Cd4TeSe3 (Pm-3m) / PET-OMat-S (machine-learned potential) / V/N: 25 A^3/atom
CuNbS2 (P6_3mc) / HSE06 hybrid DFT / V/N: 16 A^3/atom
ZrBr (R-3m) / r2SCAN+rVV10 / V/N: 25 A^3/atom; vs experiment: volume 24.86 Å³/atom (diffraction)
MgHgS2 (P-4m2), -2% uniaxial strain along [001] / PBE+D3(BJ) / V/N: 24 A^3/atom
BeSc2S4 (Fd-3m) / r2SCAN meta-GGA / V/N: 19 A^3/atom
rocksalt MgO, -1.2% biaxial strain in the (001) plane / PET-OMAD-S (machine-learned potential) / V/N: 9 A^3/atom; vs experiment: unstrained MgO (Fm-3m): volume 9.33 Å³/atom (diffraction)
KAgZnS2 (P3m1) / r2SCAN meta-GGA / V/N: 23 A^3/atom
Y2ThS4 (Cmmm) / r2SCAN meta-GGA / V/N: 25 A^3/atom